{"compound": "IrGe2", "space_group": "Pnnm", "method": "HSE06", "lowest Γ-point phonon frequency excluding acoustic modes (imaginary reported as negative) [cm⁻¹]": 67.25}
{"compound": "beta-Ga2O3", "space_group": "C2/m", "system": "defect pair of S replacing O and interstitial H (S_O–H_i)", "method": "r²SCAN", "ε(+/3+) − E_v [eV]": 0.37}
{"compound": "Cu13Al2SnS16", "space_group": "Pmm2", "method": "r²SCAN", "crystallographic density D_x [g/cm3]": 4.35, "formation energy with respect to competing phases [meV/atom]": 4, "E_coh per atom [eV per atom]": 3.88, "total density of states (TDOS) at E_F [per eV per atom]": 0.63}
{"compound": "MnNi4Al3", "space_group": "R-3m", "method": "r²SCAN", "enthalpy of formation [eV per atom]": -0.58}
{"compound": "Ba6RhPtAu", "space_group": "P-31c", "method": "r²SCAN", "zz component of the Ba electric-field-gradient tensor in its principal axis system [×10²¹ V/m²]": -6.34, "η of the EFG at Ba": 0.78, "size of the Ba NMR quadrupolar coupling C_Q [MHz]": 36.2, "highest NQR transition frequency for Ba [MHz]": 19.8, "zz component of the Rh electric-field-gradient tensor in its principal axis system [×10²¹ V/m²]": -0.55, "η of the EFG at Rh": 0.00}
{"compound": "ZnO", "space_group": "P63mc", "system": "(10-10)-oriented surface, ZnO-terminated, with ZnO beneath, from the bulk band edges", "method": "HSE06", "surface electron affinity χ [eV]": 4.47, "measured": "ZnO (wurtzite, P63mc): surface electron affinity = 4.35 eV"}
{"compound": "C8H16O4", "space_group": "I4", "method": "r2SCAN+rVV10", "effective mass of electrons [m_0]": 2.00}
{"compound": "SrZrO3", "space_group": "Pnma", "system": "Zr-on-Sr antisite (ZrSr), in the growth limit that most favours this defect", "method": "r2SCAN with HSE06 band edges", "remark": "further charges may be stable", "formation energy (E_F = E_g/2) [eV]": -2.03}
{"compound": "NbSn2", "space_group": "I4/mmm", "system": "(100)-oriented surface, t_film = 9.1 Å", "method": "vdW-DF2", "WF [eV]": 4.65}
{"compound": "Lu3B5O12", "space_group": "Pmna", "method": "HSE06", "calculated band gap E_g [eV]": 7.17}
{"compound": "Ba4SbAs", "space_group": "P4/mmm", "system": "on the lattice of Sr4SbAs", "method": "r2SCAN+SOC", "density of states within about 0.2 eV of the Fermi energy [states/eV per atom]": 0.539}
{"compound": "C10H10Cl2HgN6O2", "space_group": "P-1", "system": "P = 0.5 GPa", "method": "HSE06+D3", "a-axis lattice constant [Å]": 3.814, "b [Å]": 6.218, "cell length c [Å]": 14.68, "crystallographic density D_x [g/cm3]": 2.545, "average nearest-neighbor distance [Å]": 1.267, "distance from nitrogen to the closest atom in its first coordination shell [Å]": 1.008, "measured": "C10H10Cl2HgN6O2 (P-1): a = 3.845, b = 6.417, c = 14.854 Å (single crystal, 298 K, single-crystal X-ray diffraction, on the paper's own axes)"}